DFT results

1. Ga3Mg2 (R-3m, No. 166): HSE density of states N(E) averaged over approximately EF ± 0.2 eV 0.322 states/eV per atom
2. Y2Pt3PdSn2 (P3m1): GGA-PBEsol density of states N(E) averaged over approximately EF ± 0.2 eV 0.447 states/eV per atom, GH 55.07 GPa, Young's modulus (Voigt–Reuss–Hill average) 145.9 GPa, elastic stiffness constant C11 229.6 GPa, elastic stiffness constant C12 121.8 GPa, elastic stiffness constant C13 88.98 GPa
3. Ir2MoZr3 (Cmmm, No. 65), keeping the Ti3MoIr2 lattice: HSE density of states N(E) averaged over approximately EF ± 0.2 eV 0.363 states/eV per atom
4. Heusler Au2CeIn: r²SCAN density of states N(E) averaged over approximately EF ± 0.2 eV 0.675 states/eV per atom, spin polarisation near the Fermi level 26.46 %, max. atomic spin moment ms 0.906 μ_B
5. AuMg2Rh (Fm-3m, No. 225), keeping the Mg2AuAg lattice: GGA-PBEsol density of states N(E) averaged over approximately EF ± 0.2 eV 0.521 states/eV per atom, mean magnitude of the group velocity on the Fermi surface 5.964 10⁵ m/s, orientationally averaged unscreened plasma frequency 6.281 eV, ρ0λ averaged over transport directions 8.950 10⁻¹⁶ Ω m²
6. full-Heusler Co2GeMn, under 5 GPa: MS2 density of states N(E) averaged over approximately EF ± 0.2 eV 0.332 states/eV per atom, mean magnitude of the group velocity on the Fermi surface 4.814 10⁵ m/s, spin polarisation near the Fermi level 99.83 %, max. atomic spin moment ms 3.070 μ_B; vs experiment: Co2GeMn (Fm-3m) at ambient pressure: ordered moment 3.25 μB (for Mn, XMCD)
7. CuIr3Zn4 (I4/mmm, No. 139), (100)-oriented surface, 8.4-Å-thick slab: SG4 density of states N(E) averaged over approximately EF ± 0.2 eV 0.547 states/eV per atom
8. P4Pd2Sr, film, in (100) orientation,, thickness ≈ 10 Å, indices referred to the ordered cell, Sb substituted for the outermost P: vdW-DF-cx (remark: doubtful) density of states N(E) averaged over approximately EF ± 0.2 eV 0.167 states/eV per atom
9. VNi3Se4 (P-42m): GGA-PBEsol density of states N(E) averaged over approximately EF ± 0.2 eV 1.018 states/eV per atom
10. Cu8Mn (I4/mmm, No. 139), keeping the MnPt8 lattice: GGA-PBEsol density of states N(E) averaged over approximately EF ± 0.2 eV 0.437 states/eV per atom, spin polarisation near the Fermi level -22.77 %, max. atomic spin moment ms 4.085 μ_B
11. Nb5CuAl4 (P4/mmm), +1.6% biaxial strain in the (110) plane: HSE density of states N(E) averaged over approximately EF ± 0.2 eV 0.384 states/eV per atom
12. Al5AuRu4 (P4/mmm, No. 123), (110)-oriented surface, 6.4-Å-thick slab: DFT-LDA density of states N(E) averaged over approximately EF ± 0.2 eV 0.790 states/eV per atom
13. epsilon-ditungsten carbide, (11-20)-plane biaxial strain: -1%: GGA-PBEsol density of states N(E) averaged over approximately EF ± 0.2 eV 0.554 states/eV per atom, elastic strain energy 5.293 meV/atom, mean in-plane stress σ∥ (positive = tensile) -6.566 GPa
14. GaMgSc (P63/mmc, No. 194), (10-10)-oriented surface, 8.2-Å-thick slab: r2SCAN+SOC density of states N(E) averaged over approximately EF ± 0.2 eV 0.973 states/eV per atom
15. Cu2LaNi3 (P6/mmm, No. 191), under biaxial strain of +2.4% in the (0001) plane, other dimensions fixed: MS-B86bl density of states N(E) averaged over approximately EF ± 0.2 eV 0.626 states/eV per atom
16. Ca3Hg2P4 (C2/m, No. 12), keeping the Ca3Zn2P4 lattice: GGA-PBEsol density of states N(E) averaged over approximately EF ± 0.2 eV 0.121 states/eV per atom